With r²SCAN, we obtain for a neutral tin interstitial (Sn_i) in Sr3Zn2Sn2 (Immm) (calculated in a cell of 35 atoms) a density of states within about 0.4 eV of the Fermi energy of 0.414 states/eV per atom.
With PBEsol, we obtain for Ga4Al3N5As2 (Cm) a density of states within about 0.4 eV of the Fermi energy of 0.102 states/eV per atom.
Calculations on Co2CuPtNi3 (P-1) with r²SCAN yield a density of states within about 0.4 eV of the Fermi energy of 0.889 states/eV per atom, a spin polarisation in the vicinity of the Fermi level of -67.95 %, a maximum atom-resolved spin moment of 2.062 μ_B and a ΔH_mix relative to Co2Pt2Ni3 (C2/m) and Co2Cu2Ni3 (C2/m) of -1.427 meV/atom.
With N12, we obtain for CoCu2In3 (C2/m) a density of states within about 0.4 eV of the Fermi energy of 0.412 states/eV per atom.
With HSE06, we obtain for CrAu4 (I4/m) (spins 120° spiral) a density of states within about 0.4 eV of the Fermi energy of 0.271 states/eV per atom, a maximum atom-resolved spin moment of 3.907 μ_B and an energy relative to the ferromagnetically initialized state of -41.35 meV per Cr atom. As measured, CrAu4 (Au4X structure, I4/m) has an ordered moment of 3.2 μB (for Cr, literature magnetic measurement).
With HISS, we obtain for Se substituting for S in La2BiS (R-3m) (14.3% Se) a density of states within about 0.4 eV of the Fermi energy of 0.359 states/eV per atom.
With SOGGA, we obtain for a phosphorus-for-sulfur substitution (P_S) in La3Bi2S (P-3m1) (substituted fraction x = 1/4) a density of states within about 0.4 eV of the Fermi energy of 0.351 states/eV per atom.
With HISS, we obtain for V11Co (Immm) (uniaxial strain ε = +1.2% along [001]) a density of states within about 0.4 eV of the Fermi energy of 0.939 states/eV per atom.
With r²SCAN, we obtain for A15 V3Au a density of states within about 0.4 eV of the Fermi energy of 1.355 states/eV per atom.
With HSE06, we obtain for Rh10SnPb (C2/m) (uniaxial strain ε = -2% along [100]) a density of states within about 0.4 eV of the Fermi energy of 0.766 states/eV per atom, an E_strain of 3.560 meV/atom and a uniaxial stress (tension positive) of -3.898 GPa.
With LDA, we obtain for Hf3ZrAl2 (P-3m1) a density of states within about 0.4 eV of the Fermi energy of 0.858 states/eV per atom and a ΔH_mix relative to Zr2Al (P63/mmc) and Hf2Al (P63/mmc) of 4.147 meV/atom.
Calculations on Hf2MoCo6Al3 (P4/mmm) ((001) biaxial strain, ε = +3.6%) with r²SCAN yield a density of states within about 0.4 eV of the Fermi energy of 0.357 states/eV per atom, a spin polarisation in the vicinity of the Fermi level of 48.28 % and a maximum atom-resolved spin moment of 1.382 μ_B.
Calculations on Hf3Co6B3Si2Ge (Fmm2) with LDA+SOC yield a density of states within about 0.4 eV of the Fermi energy of 0.506 states/eV per atom.
With GFN1-xTB (tight binding), we obtain for TaW3S4Se4 (Cm) a density of states within about 0.4 eV of the Fermi energy of 0.348 states/eV per atom.
Calculations on a neutral Cu-on-Ga antisite (3-fold site) in La2Cu3Ga6 (P31m) (33-atom cell) with SOGGA yield a density of states within about 0.4 eV of the Fermi energy of 0.536 states/eV per atom.
With mBEEF, we obtain for Zn2In3 (P63/mmc) a density of states within about 0.4 eV of the Fermi energy of 0.355 states/eV per atom.
With LAK, we obtain for CoAl6Ge2 (P-62m) (P-62m-ordered, unlike-pair fraction 50%) a density of states within about 0.4 eV of the Fermi energy of 0.226 states/eV per atom.
Calculations on a neutral silicon monovacancy (V_Si) (10-fold site) in CoNi3Ge2Si2 (Amm2) (calculated in a cell of 32 atoms) with AM05 yield a density of states within about 0.4 eV of the Fermi energy of 0.462 states/eV per atom.
With PBEsol, we obtain for ZrTi2Ir (Ama2) a density of states within about 0.4 eV of the Fermi energy of 1.295 states/eV per atom and a highest Γ-point phonon frequency of the simulation cell of 296.0 cm^-1.
Calculations on CaMg5La4 (P2/m) with HSE06 yield a density of states within about 0.4 eV of the Fermi energy of 0.775 states/eV per atom.
Calculations on Ti2Co2SiGe (P21/m) (at 8 gigapascals) with GAM yield a density of states within about 0.4 eV of the Fermi energy of 0.804 states/eV per atom.
With HSE06, we obtain for a chromium-for-manganese substitution (Cr_Mn) in WMn2 (Fd-3m) (substituted fraction x = 1/16) (remark: doubtful: the cell isn't fully relaxed) a density of states within about 0.4 eV of the Fermi energy of 0.824 states/eV per atom.
With N12, we obtain for TaNb2Mo3 (P4/mmm) a density of states within about 0.4 eV of the Fermi energy of 0.755 states/eV per atom.
With r²SCAN, we obtain for rock-salt InAs (Fm-3m) a density of states within about 0.4 eV of the Fermi energy of 0.460 states/eV per atom.